DFT results

Compound; Symmetry; Case; Functional; Remark; Result; measured
SrLa2Ta2N6; I4/mmm; -; DFT (r2SCAN); -; "average self-force constant of Sr 109 N/m; average self-force constant of La 160 N/m; average self-force constant of Ta 461 N/m; average self-force constant of N 199 N/m"; -
tetragonal Co1 Sc5 Zn4; P4/mmm, #123; -; r²SCAN + spin-orbit coupling; -; "Co orbital moment for magnetization along the c axis 0.045 μB; Co orbital moment for magnetization along the a axis 0.047 μB"; -
orthorhombic Ca1 Mn2 O6 Sr1; Cmmm, #65; -; hybrid DFT (HSE06); -; calculated Eg 2.04 eV; -
rhombohedral Cd4 Hg1 Se5(01-120) surface; R3m, #160; Cd4 Hg1 Se5-terminated, with Cd4 Hg1 Se5 beneath, from the bulk band edges; r²SCAN+rVV10; -; conduction band minimum below the vacuum level 5.30 eV; -
orthorhombic Ga1 Ge1 Hf1; Cmcm, #63; -; DFT (r2SCAN); -; "main component Vzz of the EFG tensor at Hf -0.88 ×10²¹ V/m²; asymmetry parameter η of the Hf EFG tensor 0.06; absolute value of eQV_zz/h at the hafnium nucleus 71.8 MHz; highest Hf NQR frequency 15.4 MHz; main component Vzz of the EFG tensor at Ga -3.02 ×10²¹ V/m²; asymmetry parameter η of the Ga EFG tensor 0.37"; -
monoclinic Ba3 Ir2 Sn4; C2/m, #12; -; DFT (r2SCAN); -; V/N 30.2 A^3/atom; -
Ti6C; P-31m; -; DFT (LDA); doubtful: it includes the strain energy of another functional's geometry; formation energy per atom -0.20 eV/atom; -
monoclinic CaV2O6 (calcium metavanadate); C2/m, #12; -; DFT (PBE); it relaxed far from the starting structure; formation energy per atom -2.63 eV/atom; formation enthalpy -2329 kJ/mol, or -2.682 eV/atom (298 K, Kubaschewski's thermochemical tables)